First-principles data

Measurements on IrAsSe (pyrite-type derivative) find a density of 10.97 g/cm³ (298 K, X-ray density).
Q: What does r²SCAN give for IrAsSe in P213?
A: The E_hull is 8 meV/atom, the energy of cohesion is 4.78 eV/atom, the crystal density is 10.79 g/cm^3 and the formation energy E_f calculated with spin–orbit coupling (SOC) is -0.599 eV/atom.

As measured, PbYCuSe3 (orthorhombic) has a density of 6.9279 g/cm³ (calculated from X-ray cell).
Task: estimate the r²SCAN result for the lead yttrium copper selenide PbYCuSe₃ in Cmcm, orthorhombic.
Answer: E_hull 0.0 meV/atom, energy of cohesion 4.26 eV/atom, crystal density 6.80 g/cm^3 and formation energy E_f calculated with spin–orbit coupling (SOC) -1.145 eV/atom

Q: What does r²SCAN give for Cs₂Rb₂P₂O₇ in C2/m, monoclinic?
A: The E_hull is 20 meV/atom, the energy of cohesion is 4.66 eV/atom and the crystal density is 4.09 g/cm^3.

Q: What does r²SCAN give for tripod kagome Gd₃Mg₂Sb₃O₁₄?
A: The E_hull is 0.0 meV/atom, the energy of cohesion is 5.53 eV/atom, the crystal density is 6.78 g/cm^3 and the formation energy E_f calculated with spin–orbit coupling (SOC) is -2.667 eV/atom.

Q: What does r²SCAN give for RbPb2P5O15 in Pc?
A: The E_hull is 10 meV/atom, the energy of cohesion is 5.10 eV/atom, the crystal density is 4.51 g/cm^3 and the formation energy E_f calculated with spin–orbit coupling (SOC) is -2.206 eV/atom.

Q: What does r2SCAN+U give for NaCoAsCl6 in P312?
A: The E_hull is 59 meV/atom and the crystal density is 2.84 g/cm^3.

Q: What does r2SCAN+U give for Eu₂Mn(BO₃)₂ in C2/m, monoclinic?
A: The E_hull is 17 meV/atom and the crystal density is 6.12 g/cm^3.

Q: What does r²SCAN give for the cesium magnesium neptunium fluoride CsMgNpF₆ in Imma, orthorhombic?
A: The E_hull is 68 meV/atom, the energy of cohesion is 5.09 eV/atom, the crystal density is 5.52 g/cm^3 and the formation energy E_f calculated with spin–orbit coupling (SOC) is -3.722 eV/atom.

Task: estimate the r²SCAN result for KC₂O₂N₅ in P1̄, triclinic.
Answer: E_hull 669 meV/atom, energy of cohesion 4.59 eV/atom and crystal density 2.11 g/cm^3

Q: What does r²SCAN give for the strontium scandium niobium oxide Sr₂ScNbO₆ in C2/m, monoclinic?
A: The E_hull is 0.0 meV/atom, the energy of cohesion is 6.53 eV/atom and the crystal density is 5.18 g/cm^3.

Task: estimate the r2SCAN+U result for the magnesium chromium vanadium oxide Mg₃₀CrVO₃₂ in P4/mmm, tetragonal.
Answer: E_hull 22 meV/atom and crystal density 3.72 g/cm^3

Task: estimate the r²SCAN result for the rubidium mercury neptunium oxide Rb₂HgNp₃O₁₂ in C2/m, monoclinic.
Answer: E_hull 32 meV/atom, energy of cohesion 5.17 eV/atom, crystal density 6.56 g/cm^3 and formation energy E_f calculated with spin–orbit coupling (SOC) -2.486 eV/atom

Task: estimate the r2SCAN+rVV10 result for C₅H₁₂MgN₂O₉ in P1̄, triclinic.
Answer: E_hull 76 meV/atom, energy of cohesion 4.58 eV/atom and crystal density 1.79 g/cm^3

Task: estimate the r2SCAN+U result for the magnesium iron aluminum oxide MgFeAlO₄ in P4₁22, tetragonal.
Answer: E_hull 16 meV/atom and crystal density 4.10 g/cm^3

Q: What does r2SCAN+U+rVV10 give for the lead copper chloride Pb₂CuCl₆ in P2₁/c, monoclinic?
A: The E_hull is 12 meV/atom, the crystal density is 5.20 g/cm^3 and the formation energy E_f calculated with spin–orbit coupling (SOC) is -1.093 eV/atom.

Measurements on BiPO4 (P21/m) find a density of 6.323 g/cm³. Measurements on BiPO4 (monoclinic, P21/c) find a formation enthalpy of -1173 kJ/mol.
Task: estimate the r²SCAN result for bismuth phosphate in P2₁/m, monoclinic.
Answer: E_hull 0.0 meV/atom, energy of cohesion 4.93 eV/atom, crystal density 6.19 g/cm^3 and formation energy E_f calculated with spin–orbit coupling (SOC) -1.998 eV/atom

Task: estimate the r2SCAN+rVV10 result for K4OBr2 in I4/mmm.
Answer: E_hull 2 meV/atom, energy of cohesion 3.01 eV/atom and crystal density 2.60 g/cm^3

Q: What does r2SCAN+rVV10 give for Ba₆Te₃Se₂S in C2/m, monoclinic?
A: The E_hull is 21 meV/atom, the energy of cohesion is 4.69 eV/atom, the crystal density is 4.98 g/cm^3 and the formation energy E_f calculated with spin–orbit coupling (SOC) is -2.240 eV/atom.

Task: estimate the r2SCAN+U result for the cesium yttrium plutonium bromide CsYPuBr₆ in P3̄1c, trigonal.
Answer: E_hull 6 meV/atom and crystal density 3.96 g/cm^3

Task: estimate the r2SCAN+U+rVV10 result for Mn₂IBr₂F in P3m1, trigonal.
Answer: E_hull 113 meV/atom, crystal density 4.84 g/cm^3 and formation energy E_f calculated with spin–orbit coupling (SOC) -1.457 eV/atom

Q: What does r²SCAN give for Rb₂CaSi₄O₁₀ in P1̄, triclinic?
A: The E_hull is 0.0 meV/atom, the energy of cohesion is 5.94 eV/atom and the crystal density is 2.95 g/cm^3.

When EuI2 (Pbca) is measured, the density is 5.503 g/cm³ (orthorhombic). When EuI2 (P21/c) is measured, the formation enthalpy is -574.6 kJ/mol (298 K, Knudsen effusion).
Q: What does r2SCAN+rVV10 give for orthorhombic europium(II) iodide in Pbca, orthorhombic?
A: The E_hull is 6 meV/atom, the energy of cohesion is 3.62 eV/atom, the crystal density is 5.67 g/cm^3 and the formation energy E_f calculated with spin–orbit coupling (SOC) is -1.826 eV/atom.

Q: What does r²SCAN give for calcium orthotellurate in R3̄, rhombohedral?
A: The E_hull is 30 meV/atom, the energy of cohesion is 5.15 eV/atom, the crystal density is 4.30 g/cm^3 and the formation energy E_f calculated with spin–orbit coupling (SOC) is -2.583 eV/atom.

Task: estimate the r2SCAN+U result for the calcium plutonium bromide CaPuBr₆ in R3̄, rhombohedral.
Answer: E_hull 23 meV/atom and crystal density 4.62 g/cm^3

Task: estimate the r2SCAN+rVV10 result for AuSbSe in Pca2₁, orthorhombic.
Answer: E_hull 31 meV/atom, energy of cohesion 3.24 eV/atom, crystal density 8.46 g/cm^3 and formation energy E_f calculated with spin–orbit coupling (SOC) -0.140 eV/atom

Q: What does r2SCAN+rVV10 give for the radium yttrium silver sulfide RaYAgS₃ in C2/m, monoclinic?
A: The E_hull is 19 meV/atom, the energy of cohesion is 4.92 eV/atom, the crystal density is 5.68 g/cm^3 and the formation energy E_f calculated with spin–orbit coupling (SOC) is -1.849 eV/atom.

Task: estimate the r2SCAN+rVV10 result for C₃₀H₂₄MnN₄O₈ in P1̄, triclinic.
Answer: E_hull 171 meV/atom, energy of cohesion 5.27 eV/atom and crystal density 1.61 g/cm^3

In the lab, PtSe2 (P-3m1) shows a density of 9.53 g/cm³.
Q: What does r2SCAN+rVV10 give for platinum diselenide in Pbca, orthorhombic?
A: The E_hull is 133 meV/atom, the energy of cohesion is 4.15 eV/atom, the crystal density is 8.53 g/cm^3 and the formation energy E_f calculated with spin–orbit coupling (SOC) is -0.284 eV/atom.

Task: estimate the r2SCAN+U result for the barium gadolinium uranium oxide Ba₂GdUO₆ in Fm3̄m, cubic.
Answer: E_hull 35 meV/atom and crystal density 7.44 g/cm^3

Q: What does r2SCAN+U give for GdCrSO₆ in P3̄1c, trigonal?
A: The E_hull is 315 meV/atom and the crystal density is 5.68 g/cm^3.

Task: estimate the r²SCAN result for the bismuth magnesium niobium oxide Bi₃Mg₂Nb₃O₁₄ in R3̄m, rhombohedral.
Answer: E_hull 68 meV/atom, energy of cohesion 5.51 eV/atom, crystal density 6.94 g/cm^3 and formation energy E_f calculated with spin–orbit coupling (SOC) -2.288 eV/atom

Q: What does r²SCAN give for the sodium strontium zirconium oxide Na₂Sr₃ZrO₆ in C2/m, monoclinic?
A: The E_hull is 70 meV/atom, the energy of cohesion is 5.34 eV/atom and the crystal density is 4.66 g/cm^3.